DFT results

Within DFT-HSE06, Na2CePuS4 (P2/m, #10) is found to have a calculated minimum direct energy gap of 2.70 eV.

Within DFT-HSE06, K2BaO2 (P-3m1, #164) is found to have a calculated minimum direct energy gap of 4.16 eV and a calculated energy gap including spin-orbit interaction of 3.73 eV.

natrotantite (Na2Ta4O11) (spin-unpolarized) was studied in r2SCAN+U, where its calculated minimum direct energy gap equals 4.13 eV. When Na2Ta4O11 (R-3c) is measured, the smallest direct gap is 4.5 eV (powder, UV-vis diffuse reflectance).

Within DFT-HSE06, TaVO5 (Pnma, #62) is found to have a calculated minimum direct energy gap of 3.58 eV, a calculated energy gap including spin-orbit interaction of 3.54 eV and a calculated lowest direct energy gap with spin–orbit effects of 3.57 eV.

C10H14FN5O5 (P21, #4) was studied in r2SCAN+rVV10, where its calculated minimum direct energy gap equals 4.04 eV.

KNaCuSi4O10 (P-1) was studied in DFT-HSE06, where its calculated minimum direct energy gap equals 5.01 eV.

Within DFT-HSE06, CsAgZnCl5 (C2/c) is found to have a calculated minimum direct energy gap of 1.41 eV.

CsHo3Te5 (Pnma, #62) was studied in DFT-HSE06 (remark: 4f levels left out), where its calculated minimum direct energy gap equals 1.36 eV, its calculated energy gap including spin-orbit interaction equals 1.10 eV and its calculated lowest direct energy gap with spin–orbit effects equals 1.10 eV.